Calculated properties

- K2NaScF6 (I4/m): r2SCAN V/N 14.9 A^3/atom; vs experiment: K2NaScF6 (Fm-3m): volume = 15.20 Å³/atom (diffraction)
- Li4FeTeO6 (C2): r2SCAN+U electron band mass 0.64 m₀
- CdAlBr4 (P-1): r2SCAN+SOC SOC-induced valence-band spin splitting 0.00 meV, spin-splitting parameter α of the valence band 0.00 eV Å, energy separation of the spin-split conduction bands 0.00 meV, conduction-band spin-splitting constant α 0.00 eV Å
- ScSnSe3 (Cmc2_1): r2SCAN+rVV10 daylight transmittance of a 10 nm film 44 %, width of the hyperbolic region 0.47 eV, mean interband ε″ (800–2500 nm) 2.2
- Mg2PdAl3 (P6_3/mmc): r2SCAN elastic tensor component C11 157 GPa, elastic tensor component C12 62.0 GPa, elastic tensor component C13 48.5 GPa, elastic tensor component C33 196 GPa, elastic tensor component C44 50.5 GPa
- elpasolite Cs2KInF6 (Fm-3m): r2SCAN per-atom electron population of the occupied In(5p) states 0.6, centroid of the occupied In 5p PDOS (E_VBM = 0) -2.03 eV, per-atom electron population of the occupied F(2p) states 5.7, centroid of the occupied F 2p PDOS (E_VBM = 0) -0.68 eV
- ordered Ba0.5Sr0.5O (P4/mmm): rigid-ion Morse (force field) bulk modulus K 64 GPa
- AuSnSb (F-43m), Bi substituting for Sb, 1 in 8: r2SCAN+SOC substitutional energy 0.01 eV
- Cd6HgSe3Te4 (R3m): PBEsol lowest ω_opt(Γ) (< 0 if imaginary) 15.14 cm^-1
- Cr2FeCo9 (P4/mmm): r2SCAN R(450 nm) 64 %, R(550 nm) 63 %, R(633 nm) 66 %, R(650 nm) 67 %
- Hg2STe (P-4m2), +2% biaxial strain in the (001) plane: SCAN+rVV10 energy relative to the unstrained structure 3.586 meV/atom, mean biaxial stress (tension positive) 0.916 GPa
- Cs2EuP4O12 (I-4): r2SCAN energy separation between the spin-up and spin-down valence band maxima 5.37 eV, energy of the other spin channel's band edge above the conduction band minimum 0.07 eV
- Ca2CrPt4Ge3 (P-4m2): r2SCAN calculated density 10.1 g/cm³
- Mg2ZrIn3 (Cmmm): r2SCAN R(450 nm) 61 %, R(550 nm) 61 %, R(633 nm) 60 %, R(650 nm) 60 %
- silver antimony diselenide (Cm): HSE06 computed band gap including spin-orbit coupling 0.00 eV; vs experiment: AgSbSe2 (Fm-3m): band gap = 0.58 eV (298 K)
- Nb(110) coating on Ti-terminated Ti2SC(0001): r2SCAN+rVV10 W_sep 4.15 J m⁻², min(W_sep, 2γ_metal) 4.15 J m⁻², contact angle 48 °, interlayer distance at the interface 2.53 Å